ScInAl2N4 (P4mm) was studied in DFT (PBEsol) (remark: doubtful), where its hole mass (harmonic mean over directions) equals 0.549 m_e.
Within PBEsol with the coupling to phonons, dibarium nitride (Ba2N) (R-3m) is found to have a Sommerfeld coefficient γ of 9.90 mJ/(mol K²).
Within r2SCAN meta-GGA, NaTi2O4 (Imma) is found to have a density of 3.85 g/cm³, an energy above competing phases of 87 meV/atom, a cohesive energy of 6.06 eV/atom and a states at Fermi level of 0.23 per eV per atom.
Li2BaMg(PO4)2 (P-3) was studied in r2SCAN meta-GGA, where its density equals 3.90 g/cm³, its energy above competing phases equals 0 meV/atom and its cohesive energy equals 5.45 eV/atom.
Within DFT (PBEsol), AlBAs2 (R3m) ((0001) in-plane biaxial strain of -0.8%) is found to have a transverse speed of sound in a polycrystal of 3.751 km/s and an elastic Debye temperature of 472.9 K.
Within r2SCAN meta-GGA, Zn2(BO3)(OH) (P2_1) is found to have a volume of 11.8 Å³ per atom.
Within r2SCAN+rVV10, BiAsPoS2 (P2_1/c) is found to have a density of 6.62 g/cm³, an energy above competing phases of 79 meV/atom and a cohesive energy of 3.03 eV/atom.
Within DFT (PBEsol), TaCoCuAl (P4mm) is found to have a lowest optical phonon at the zone centre (negative if imaginary) of 136.3 cm⁻¹, a resistivity from phonons at 300 K (in the basal plane) of 21.97 μΩ cm, a resistivity from phonons at 300 K (along c) of 36.32 μΩ cm, an electron-phonon coupling constant λ of 0.459 and an electrons' mean free path at 300 K of 6.840 nm.
CdHgZnTe3 (Imm2) was studied in GLLB-SC, where its hole mass (harmonic mean over directions) equals 0.122 m_e.
Experiment gives NdFeO3 (Pnma) an ordered moment of 4.57 μB (for Fe, 43 K, neutron powder diffraction). Experiment gives NdFeO3 (orthorhombically distorted perovskite, Pnma) a saturation magnetisation of 0.0062 T. Within r2SCAN meta-GGA, neodymium orthoferrite (NdFeO3) (R-3c) (remark: 4f moments left out) is found to have a largest atomic moment of 3.79 μB, a magnetisation of 0.00 T and a lead of parallel spins over the best other order of -326 meV per magnetic atom.
Within DFT (PBEsol), SrNi2Ge2 (I4/mmm) is found to have a net moment of 0.00 μB per atom.
Within r2SCAN meta-GGA, Ac3Cu2Ge4 (C2/m) is found to have a root-mean-square Fermi velocity of 3.87 10⁵ m/s.
Within r2SCAN meta-GGA, CaZn2As2 (P-3m1) is found to have a net moment of 0.00 μB per atom.
Na3Sn2Bi (P4/mmm) was studied in r2SCAN+rVV10, where its density equals 5.44 g/cm³, its energy above competing phases equals 71 meV/atom, its cohesive energy equals 2.41 eV/atom and its states at Fermi level equals 0.39 per eV per atom.
Within r2SCAN+rVV10, CsNaIn2Te4 (P4/nbm) is found to have a net moment of 0.00 μB per atom.
Within PBEsol, C: diamond with 1 Si added and 2 C removed, structure 92ff8c is found to have an energy from the start of -5.17 eV.
Ca2VN3 (P-1) was studied in r2SCAN+rVV10, where its change of the mean refractive index with pressure equals 7.82 10⁻³ per GPa, its largest stress-optic coefficient equals 19.65 per TPa, its largest acousto-optic figure of merit for longitudinal sound equals 11.29 10⁻¹⁵ s³/kg and its largest Brillouin figure n⁷p²/ρv equals 881 10⁻⁹ m² s/kg.
Within r2SCAN+rVV10, InRhI6 (R-3) is found to have a density of 6.05 g/cm³, an energy above competing phases of 129 meV/atom and a cohesive energy of 2.50 eV/atom.
Rb4ZnO3 (P-1) was studied in r2SCAN+rVV10, where its density equals 4.33 g/cm³, its energy above competing phases equals -19 meV/atom and its cohesive energy equals 3.07 eV/atom.
NaMnVO4 (R-3) was studied in r2SCAN+U, where its density equals 3.17 g/cm³.
Na5CoO2(CO3) (Pmm2) was studied in r2SCAN meta-GGA, where its largest atomic moment equals 1.68 μB, its magnetisation equals 0.00 T and its lead of parallel spins over the best other order equals -8 meV per magnetic atom.
Within r2SCAN+U, Fe2ThUO6 (Pmc21) is found to have a net moment of 0.20 μB per atom.
GaSb, doped with 10^20.38 cm⁻³ Si, grown at 700 °C with anion share 0 was studied in r2SCAN, where its log10 of the holes per cm³ equals 20.38 and its supersaturation equals -0.0843 eV.
Within an estimate of Eu²⁺'s light (r2SCAN+U ΔSCF and a learned potential's force constants), K4NaAlS4 (I-4) is found to have an estimated Stokes shift of Eu²⁺ of 0.69 eV and an estimated width of Eu²⁺'s emission band at 300 K of 323 meV.